{"compound": "TaPt6Sn", "space_group": "P4/mmm", "method": "HISS", "calculated band gap Eg [eV]": 0.00}
{"compound": "copper aluminum telluride", "space_group": "P-4m2", "expt.": "CuAlTe2 (I-42d): band gap = 2.18 eV (single crystal, 80 K, absorption edge from transmission and reflection)", "method": "hybrid DFT (HSE06)", "calculated band gap Eg [eV]": 1.64}
{"compound": "LuBi3O6", "space_group": "P2/c", "method": "hybrid DFT (HSE06)", "calculated band gap Eg [eV]": 2.11}
{"compound": "manganese chromite", "space_group": "Fd-3m", "expt.": "band gap = 2.5 eV (single crystal, 10 K, optical conductivity onset from reflectivity)", "method": "hybrid DFT (HSE06)", "calculated band gap Eg [eV]": 3.92}
{"compound": "Mg2MnTeO6", "space_group": "R3", "method": "hybrid DFT (HSE06)", "calculated band gap Eg [eV]": 3.01}
{"compound": "Na2Nb4O11", "space_group": "R-3c", "expt.": "Na2Nb4O11 (C2/c): band gap = 3.6 eV (powder)", "method": "hybrid DFT (HSE06)", "calculated band gap Eg [eV]": 4.16}
{"compound": "CaPt2GaSn", "space_group": "P4/nmm", "method": "DFT (r2SCAN)", "calculated band gap Eg [eV]": 0.00}
{"compound": "K3TlCe3S8", "space_group": "R-3m", "method": "r2SCAN+rVV10", "calculated band gap Eg [eV]": 0.00}
{"compound": "SnCl2F", "space_group": "I4/mmm", "system": "on the lattice of PbCl2F", "method": "evGW@r2SCAN", "calculated band gap Eg [eV]": 4.50}
{"compound": "Ti2InN (10-10) surface", "space_group": "P63/mmc", "system": "7.9 Å film", "expt.": "bulk Ti2InN (Cr2AlC type, P63/mmc): band gap = 0 eV (a metal, no gap)", "method": "hybrid DFT (HSE06)", "calculated band gap Eg [eV]": 0.00}
{"compound": "YIrGa5", "space_group": "P4/mmm", "method": "vdW-DF3-opt2", "calculated band gap Eg [eV]": 0.00}
{"compound": "chalcopyrite copper gallium disulfide", "space_group": "I-42d", "expt.": "band gap = 2.38 eV (chalcopyrite, 298 K)", "method": "vdW-DF3-opt2", "calculated band gap Eg [eV]": 0.67}
{"compound": "Li3Pb2Lu3Te8", "space_group": "R-3m", "method": "hybrid DFT (HSE06)", "calculated band gap Eg [eV]": 0.00}
{"compound": "AgAl7", "space_group": "Fm-3m", "method": "DFT (r2SCAN)", "calculated band gap Eg [eV]": 0.00}
{"compound": "Cs2NpPu2S6", "space_group": "C2/m", "method": "hybrid DFT (HSE06)", "calculated band gap Eg [eV]": 1.93}
{"compound": "Ta2AgAl3", "space_group": "P63/mmc", "system": "(10-10) surface, 13.4 Å film", "method": "hybrid DFT (HSE06)", "calculated band gap Eg [eV]": 0.00}